{"formula": "AgGaGe2P4", "sg": "I-4", "xc": "HSE", "computed band gap [eV]": 1.19}
{"formula": "Hf3ZrS2Se6", "sg": "P3m1", "case": "P at the S position (site 1 of 2), site fraction 1/8", "xc": "rVV10", "substitutional energy [eV]": 2.39}
{"formula": "intermetallic Mo3Ir2Cu3", "sg": "Amm2", "xc": "r²SCAN", "remark": "doubtful: it includes the strain energy of another functional's geometry", "E_form [eV/atom]": 0.15}
{"formula": "orthorhombic zirconium(IV) nitride", "case": "hole carriers", "xc": "r2SCAN + spin-orbit coupling", "thermoelectric power at 600 K and a carrier density of 1e+18 cm⁻³ [μV K⁻¹]": 585, "thermoelectric power at 600 K and a carrier density of 1e+19 cm⁻³ [μV K⁻¹]": 388, "thermoelectric power at 600 K and a carrier density of 1e+20 cm⁻³ [μV K⁻¹]": 205, "thermoelectric power at 600 K and a carrier density of 1e+21 cm⁻³ [μV K⁻¹]": 84}
{"formula": "CaAl4S7 (calcium aluminum sulfide)", "sg": "Pmn2_1", "case": "Al on the S site, 4b (0.24 0.82 0.35), allowed μ_i giving the lowest defect E_form", "xc": "r2SCAN with HSE06 band edges", "remark": "further charges may be stable", "midgap formation energy [eV]": 2.43}
{"formula": "inverse perovskite Sr3SnO", "xc": "r²SCAN", "V/N [Å3/atom]": 27.3}
{"formula": "Li2BaSi (lithium barium silicide)", "sg": "Pmmn", "case": "(111) slab", "xc": "r²SCAN", "surface energy σ [J/m²]": 0.57}
{"formula": "Y2Bi2O7", "sg": "Cm", "xc": "r²SCAN", "α_e": 4.95, "polaron binding energy E_pol (electron) [meV]": 219, "valence-band Fröhlich constant": 5.26, "stabilisation energy of the hole polaron [meV]": 231, "⟨ħω_LO⟩ [meV]": 40}
{"formula": "rock-salt barium oxide", "xc": "LDA", "bulk elastic modulus [GPa]": 86, "experiment": "bulk modulus = 75.4 GPa"}
{"formula": "Hf4SiAs", "sg": "P4/mcc", "xc": "r²SCAN", "reflectivity at 450 nm [%]": 45, "reflectivity at 550 nm [%]": 52, "reflectivity at 633 nm [%]": 52, "reflectivity at 650 nm [%]": 52}
{"formula": "Rb2Pu(BO3)2", "sg": "R-3m", "xc": "r2SCAN+U", "magnitude of the spin contribution to the plutonium magnetic moment in the presence of SOC [Bohr magnetons]": 3.42, "spin contribution to the total magnetic moment with SOC [μB per formula unit]": 3.86}
{"formula": "Pb2SrCaTe4 (lead strontium calcium telluride)", "sg": "P2/m", "xc": "LDA", "remark": "doubtful: it includes the strain energy of another functional's geometry", "E_form [eV/atom]": -0.99}
{"formula": "intermetallic Al2MoW4", "sg": "R-3m", "xc": "r²SCAN", "electronic DOS in a window of about ±0.4 eV centered on the Fermi energy [states/eV per atom]": 0.666, "alloy formation enthalpy from the R-3m parent compounds Al2W5 and Al2Mo5 [meV/atom]": -27.45}
{"formula": "Hf2Ni4Cu", "sg": "C2/m", "xc": "r²SCAN", "ρ_calc [g/cm^3]": 11.63, "decomposition energy (negative if stable) [meV/atom]": 104, "cohesive energy per atom [eV/atom]": 5.38, "D(E_F) [per eV per atom]": 0.45}
{"formula": "CsHSi2O5", "sg": "Pnma", "xc": "r²SCAN", "E_form [eV/atom]": -2.59}
{"formula": "intermetallic Ca3Mg7Pt4", "sg": "C2/m", "xc": "r²SCAN", "computed fundamental gap including spin–orbit effects [eV]": 0.00}
{"formula": "Fe2NbS3 (iron niobium sulfide)", "sg": "P2_1/m", "xc": "r2SCAN + spin-orbit coupling", "spin contribution to the magnetization [T]": 0.53}
{"formula": "Cs2PoO3", "sg": "P-3", "xc": "HSE", "computed E_g^dir [eV]": 4.68, "computed fundamental gap including spin–orbit effects [eV]": 4.42, "computed minimum direct band gap with spin-orbit coupling [eV]": 4.61}
{"formula": "PdAu3Ga2", "sg": "C2/m", "xc": "r²SCAN", "interband part of Im ε(ω) at a photon energy of 3 eV": 9.5, "interband part of Im ε(ω) at a photon energy of 5 eV": 6.1}
{"formula": "C5A3 (pentacalcium trialuminate)", "case": "(100) slab, top layer CaAl2O4, then 2 O, from the bulk band edges", "xc": "HSE", "E_vac − E_CBM [eV]": 1.65}
{"formula": "RuAl3", "sg": "P63/mmc", "case": "+2% biaxial strain in the (11-20) plane", "xc": "GGA-PBEsol", "strain energy [meV/atom]": 9.690, "mean in-plane stress σ_∥ (positive = tensile) [GPa]": 4.918}
{"formula": "CaIrGe3 (calcium iridium germanide)", "sg": "I4mm", "xc": "r²SCAN", "shear modulus [GPa]": 38.0, "tensile modulus [GPa]": 101, "Poisson's ratio": 0.33, "ρ_calc [g/cm^3]": 7.67, "incompressibility K [GPa]": 98.3, "A^U": 0.11}
{"formula": "intermetallic FeNi2PdPt", "sg": "P2_1/m", "xc": "r²SCAN", "magnetization [T]": 0.99, "spin polarization at the Fermi level [%]": -65}
{"formula": "intermetallic ZrRuIrIn", "sg": "F-43m", "xc": "r²SCAN", "CIELAB lightness": 74, "CIELAB red-green coordinate a*": 9, "b* value": 0.00, "C* (CIELAB color)": 9}
{"formula": "Ti2In3", "sg": "P4/m", "xc": "HSE", "electronic DOS in a window of about ±0.2 eV centered on the Fermi energy [states/eV per atom]": 0.445}
{"formula": "BiW on amorphous ZrO2", "xc": "r2SCAN with HSE06 band edges", "remark": "a learned potential made the glass; doubtful", "hole injection barrier [eV]": 3.58}
{"formula": "Ga2Al2BAs5", "sg": "R3m", "xc": "GFN1-xTB (tight binding)", "frequency of the lowest Γ-point optical mode (negative values denote imaginary frequencies) [cm-1]": 34.31}
{"formula": "tetragonal CaO2 (001) on top of hexagonal ZnO (10-10)", "xc": "r2SCAN+rVV10", "separation work [J/m²]": 0.883, "shortest interatomic distance across the interface [Å]": 2.36, "interfacial dipole energy [eV]": -0.708}
{"formula": "Cs5KH6", "sg": "C2/m", "xc": "r2SCAN+rVV10", "distance to the convex hull [meV/atom]": 15, "cohesive energy per atom [eV/atom]": 1.86, "ρ_calc [g/cm^3]": 3.33}
{"formula": "cubic HoTe (100) contact on cubic Y3Al5O12 (100)", "xc": "r2SCAN+rVV10 with HSE06 band edges", "remark": "this method failed a lab check: a barrier's change between two metals on one substrate; 4f levels left out", "electron injection barrier [eV]": 1.33, "hole injection barrier [eV]": 4.92}
{"formula": "intermetallic Li2CdSn", "sg": "Fm-3m", "xc": "LDA", "V/N [Å3/atom]": 17.1}
{"formula": "γ-TiAl", "sg": "P4/mmm", "case": "dilute Cu solute", "xc": "r²SCAN", "remark": "it replaces Al; with a chemical potential of -0.74 eV for the replaced atom", "heat of solution ΔH_sol from the pure element [eV]": -0.09}